Cd<sub>2</sub>Ag<sub>2</sub>I<sub>3</sub>Cl<sub>3</sub> [Cm] | PBEsol+D3(BJ) | ΔE<sub>mix</sub> vs. C2/m AgCdCl<sub>3</sub> and C2/m AgCdI<sub>3</sub> 27.08 meV/atom
Al<sub>2</sub>Ir<sub>3</sub>Mn [P4/mmm] | MACE-MPA-0 (machine-learned potential) (remark: not the ground state) | arithmetic mean of the Voigt and Reuss shear moduli 109.3 GPa | polycrystalline Young's modulus (Hill) 287.1 GPa | second-order elastic constant C<sub>11</sub> 368.7 GPa | second-order elastic constant C<sub>12</sub> 179.5 GPa | second-order elastic constant C<sub>13</sub> 217.9 GPa | second-order elastic constant C<sub>33</sub> 342.9 GPa
Cu3Au-type Pt<sub>3</sub>V, +2% [111] uniaxial strain | PET-OMat-S (machine-learned potential) | cell volume per atom 15.2 A^3/atom [lab value: unstrained Pt3V (Pm-3m): volume 14.59 Å³/atom (diffraction)]
Ni<sub>9</sub>WSi<sub>2</sub> [P4/mmm] | r²SCAN | partial DOS of W 5d states at E<sub>F</sub> per eV and W atom 1.73 | partial DOS of Ni 3d states at E<sub>F</sub> per eV and Ni atom 0.62 | partial DOS of Si 3p states at E<sub>F</sub> per eV and Si atom 0.43
Mg2HgCdS4 [I-42m] | r²SCAN+rVV10 | density ρ 4.27 g cm⁻³ | E<sub>hull</sub> (compound itself excluded from the hull) 44 meV/atom | cohesive energy E<sub>c</sub> 3.31 eV/atom
Y<sub>2</sub>SrO<sub>4</sub> [Fd-3m], V<sub>Y</sub> center | HSE | (0/+) donor level above the valence band 1.02 eV | (0/+) donor level below the conduction band 4.26 eV | (3−/2−) triple acceptor level above the valence band 1.45 eV | (3−/2−) triple acceptor level below the conduction band 3.83 eV
SnGaLaCa [Amm2] | DFT-LDA | electronic DOS in a window of about ±0.2 eV centered on the Fermi energy 0.566 states/eV per atom | average v<sub>F</sub> 2.951 10⁵ m/s
chalcopyrite SnCdP<sub>2</sub> | r²SCAN+rVV10 | bulk elastic modulus 68 GPa
IrSrGe [P2<sub>1</sub>3] | r²SCAN | ε<sub>1</sub> at 633 nm 4.5 | ε<sub>2</sub> at 633 nm 19
PdCd<sub>3</sub>Ca<sub>3</sub>O<sub>8</sub> [R-3m] | r²SCAN | avg. Bader vol. (Ca) 11.5 Å3 | avg. Bader vol. (Cd) 15.1 Å3 | avg. Bader vol. (Pd) 11.1 Å3 | avg. Bader vol. (O) 14.1 Å3
Na6CuIn7Se14 [R3] | r²SCAN, at 0 K, by one route | spontaneous polarization P<sub>s</sub> 6.0 μC/cm2
Ga<sub>3</sub>InY<sub>4</sub>Se<sub>2</sub> [Pm] | PET-OMAD-S (machine-learned potential) | cell volume per atom 22.3 A^3/atom